- RbInH4 (space group I41/a): DFT (r2SCAN) V/N 19 Å³ per atom
- BaZn4 (space group I4/mmm): DFT (r2SCAN) V/N 22 Å³ per atom
- Mg3Ni (space group Pnma): DFT (r2SCAN) V/N 18 Å³ per atom
- Sr2MgIn4Ga3 (space group P-4m2): DFT (r2SCAN) V/N 25 Å³ per atom
- Sr2Pd2Bi3 (space group Cmcm): r2SCAN+rVV10 V/N 27 Å³ per atom
- AlZr5C6 (space group C2/m): DFT (r2SCAN) V/N 13 Å³ per atom
- MgNiO(BO3) (space group P21/c): r2SCAN+U V/N 9 Å³ per atom
- BiInF8 (space group P21/c): HSE06+D3 V/N 15 Å³ per atom
- MoPt9Zn2 (space group P4/mmm): DFT (r2SCAN) V/N 15 Å³ per atom
- ZnScN (space group Pbcm): DFT (r2SCAN) V/N 12 Å³ per atom
- 10H-ZnS, -2.4% biaxial strain in the (0001) plane: r2SCAN+D3(BJ)-ATM V/N 19 Å³ per atom [experiment: unstrained ZnS (10-layer polytype, P63mc): volume 19.76 Å³/atom (diffraction)]
- CeNi9Ge4 (space group I4/mcm): DFT (r2SCAN) V/N 13 Å³ per atom
- V2Mo2O11 (space group P21/m): r2SCAN+rVV10 V/N 12 Å³ per atom
- RbSiHSe3 (space group C2/m): r2SCAN+rVV10 V/N 25 Å³ per atom
- CuHg2AlS4 (space group I-42m): DFT (r2SCAN) V/N 22 Å³ per atom
- Ca2PbF6 (space group P-3m1): r2SCAN+rVV10 V/N 15 Å³ per atom
- BaIn3Al (space group I4mm): DFT (r2SCAN) V/N 28 Å³ per atom
- MnBe2 (space group P63/mmc): DFT (r2SCAN) V/N 9 Å³ per atom
- Ta3W4Ti (space group Pmm2): PET-OMAD-S (machine-learned potential) V/N 17 Å³ per atom
- HfNb2CrC4 (space group C2/m): DFT (r2SCAN) V/N 11 Å³ per atom
- Fr2RhF5 (space group P4/mmm), -1% biaxial strain in the (001) plane: r2SCAN+D3(BJ) V/N 22 Å³ per atom
- Cs2VF5 (space group P4/mmm): r2SCAN+U V/N 22 Å³ per atom
- Ba2OsO6 (space group P-3m1): hybrid DFT (HSE06) V/N 14 Å³ per atom
- Mn3Fe3PtCo (space group P4mm), +0.75% biaxial strain in the (001) plane: DFT (PBEsol) (remark: doubtful) V/N 11 Å³ per atom
- Rb2LiIrF6 (space group Fm-3m): DFT (r2SCAN) V/N 14 Å³ per atom
- Zn2MoO4(TeO3) (space group P21): revPBE+D3 (remark: D3 may have made this false) V/N 14 Å³ per atom [experiment: volume 14.14 Å³/atom (293 K, diffraction)]
- MgTlO6Br (space group P312): MACE-MPA-0 (machine-learned potential) V/N 12 Å³ per atom
- ZnCdSe2 (space group P4/mmm): DFT (r2SCAN) V/N 21 Å³ per atom
- Ru2Si3 (space group P-3m1): OFR2 V/N 14 Å³ per atom [experiment: Ru2Si3 (P-4c2): volume 13.47 Å³/atom (diffraction)]
- Mo2Co3Al (space group Cmmm), at 4 GPa: DFT (PBEsol) V/N 12 Å³ per atom
- HfFeIr (space group Imma): DFT (r2SCAN) V/N 16 Å³ per atom
- C12H16Cl2N4Ni (space group P21/c): r2SCAN+rVV10 V/N 10 Å³ per atom